- Ti3NbPd8 (space group Immm): PET-MAD-S 1.6 (machine-learned potential) ΔH_f -0.6 eV/atom
- film of CaCu5-type YCo5(10-10) on hexagonal Pt2Si3(0001): r2SCAN+rVV10 work of separation (WoS) 3.54 J/m^2, minimum interfacial distance 2.25 Å, contact potential 0.52 eV
- film of cubic PbS(100) on cubic Rb2Se(111): r2SCAN+rVV10 work of separation (WoS) 0.332 J/m^2, minimum interfacial distance 3.03 Å, interfacial dipole 1.64 eV
- titanium monoxide (space group Pmm2): r2SCAN+U volume 13 Å³ per atom; vs lab value: TiO (Fm-3m): volume = 9.89 Å³/atom (diffraction)
- tetragonal HfO2(100) deposited on α-CdP2(100): r2SCAN+rVV10 with HSE06 band edges VBM of the film relative to the substrate -2.63 eV, CBM of the film relative to the substrate 1.56 eV
- NbTaNa2Se4 (space group P-6m2): DFT-r2SCAN size of the Ta NMR quadrupolar coupling C_Q 716 MHz, max. NQR freq. (Ta) 153 MHz, V_zz(Nb) -3.90 ×10²¹ V/m², EFG asymmetry parameter η at the Nb site 0.00, size of the Nb NMR quadrupolar coupling C_Q 30.2 MHz, max. NQR freq. (Nb) 5.03 MHz
- B2AsP (space group I-42d): DFT-HSE06 calculated band-gap energy 1.9 eV
- CoAgInSe3 (space group Cm): DFT-HSE06 (remark: not the ground state) magnetic moment per atom 0.5 μB per atom
- beta-sodium trioxovanadate(V) (space group Pnma): r2SCAN+rVV10 incompressibility 43 GPa
- ScSe (space group P63/mmc): DFT-r2SCAN average atomic basin volume of scandium from Bader analysis 12.7 Å³, average atomic basin volume of selenium from Bader analysis 28.7 Å³
- rhombohedral Bi2Te3(0001) deposited on SiC(110) (F-43m): r2SCAN+rVV10 with HSE06 band edges VBM of the film relative to the substrate 0.554 eV, CBM of the film relative to the substrate -1.41 eV
- Al2InP3 (space group Cc), (0 1 0) slab: DFT-r2SCAN E_vac − E_VBM 5.8 eV
- Bi2GeO5 (space group Cmc21), neutral Ge monovacancy (V_Ge), μ_Ge at the Ge-rich limit: DFT-r2SCAN formation energy of the unrelaxed defect 11.69 eV, ΔM_net 2 Bohr magnetons
- SnCu2Sc2 (space group Cmmm): DFT-r2SCAN ω_p 4.20 eV, root mean square (RMS) electron velocity on the Fermi surface 3.80 ×10⁵ m/s, ρ_0λ product 12.3 ×10⁻¹⁶ Ω m², minimum plasma frequency 3.01 eV, max. plasma freq. 5.68 eV, product of resistivity and electron mean free path along the most favourable axis 7.89 ×10⁻¹⁶ Ω m²
- ScY6Se8 (space group Fm-3m): r2SCAN+rVV10 incompressibility 76 GPa
- PtMoNb2 (space group P4/mmm): OFR2 calculated band-gap energy 0.0 eV
- Fe3Co4Si (space group I4/mmm), (101) surface, ending in half a plane of Si over Co: DFT-r2SCAN isotropic surface stress f (tensile positive) 2.2 N/m
- NbTi2CN2 (space group I4/mmm): r2SCAN+D3(BJ)-ATM calculated band-gap energy 0.0 eV
- La2Mg17Ru4 (space group I-42m): DFT-r2SCAN theoretical density 3.69 g/cm³
- In3Sr (space group Cmcm): DFT-r2SCAN reflectance at 450 nm 63 %, reflectance at 550 nm 69 %, reflectance at 633 nm 70 %, reflectance at 650 nm 70 %
- TiVCl6 (space group P-31m): r2SCAN+U+rVV10 separation of the two highest valence bands in the VBM spin channel 0.00 eV
- Ta3Sr2Cs3O10 (space group I4/m): r2SCAN+rVV10 calculated band-gap energy 0.0 eV
- Cu2Nb8O21 (space group C2/m), (100) surface, ending in Nb over 2 O, from the bulk band edges: DFT-HSE06 E_vac − E_VBM 5.5 eV
- MgLa3Sr3Te8 (space group R-3m): r2SCAN+rVV10 elastic constant C11 69.7 GPa, elastic constant C12 23.1 GPa, elastic constant C13 30.9 GPa, elastic constant C33 57.2 GPa, elastic constant C44 32.3 GPa, elastic constant C14 -13.8 GPa